Computed values

HSE06 gives the Cl–Al complex (Cl_{C}–Al_{Si}) in 4H-silicon carbide (#186) a (1−/2−) thermodynamic transition level above the valence band edge of 3.11 eV and a (1−/2−) thermodynamic transition level below the conduction band edge of 0.03 eV.

r2SCAN+U predicts that CdCeCl₆Na (#163) has an E_hull of 43 meV atom⁻¹ and a mass density of 3.20 g/cc.

r²SCAN predicts that NZr₄ (#65) has an E_f of -0.8 eV per atom.

r²SCAN gives AlAs₃In₂Se₆Zn₆ (#44) a volume per atom of 24 A^3/atom.

r2SCAN+rVV10 with HSE06 band edges predicts that MoS₂(0001) (R3m) covered by BaF₂(111) (Fm-3m) has a valence band discontinuity ΔEv (positive if higher in BaF₂) of -3.42 eV and a conduction band discontinuity ΔEc (positive if higher in BaF₂) of 4.00 eV.

r²SCAN gives BaCs₂O₇Pa₂ (#139) a theoretical min. direct gap (incl. SOC) of 3.00 eV.

r²SCAN gives Ag₂BInSe₄ (#82) a theoretical energy gap of 0.9 eV.

r²SCAN predicts that AuY₃Zn₂ (#164) has a cell parameter a of 5.047 Å, a length of lattice vector c of 6.194 Å, a mass density of 7.224 g/cc and a ⟨dNN⟩ of 3.037 Å.

HSE06 gives Ca₅SSeTe₃ (#8) (keeping the Sr₅Te₃SSe lattice) a ⟨dNN⟩ of 3.101 Å and an average Ca-site bond length (6 nearest neighbors) of 3.245 Å.

r²SCAN predicts that copper magnesium tin selenide (Cu₂MgSnSe₄) (#111) has a shear modulus G of 22.6 GPa, a Young's modulus of 60.1 GPa, a Poisson's ratio of 0.33, a mass density of 5.07 g/cc, a modulus of hydrostatic compression of 59.4 GPa and a Ranganathan–Ostoja-Starzewski anisotropy index of 0.88. When Cu2MgSnSe4 (tetragonal, I-42m) is measured, the density is 5.197 g/cm³ (polycrystal, calculated from X-ray cell).

revPBE predicts that tetragonal terbium orthophosphate has an E_f of -2.8 eV per atom. As measured, it has a formation enthalpy of -1969 kJ/mol (powder, 298.15 K, oxide-melt solution calorimetry).

LDA predicts that hexagonal yttrium disilicide (remark: without LO-TO splitting) has an ω_max(Γ) of 424 1/cm.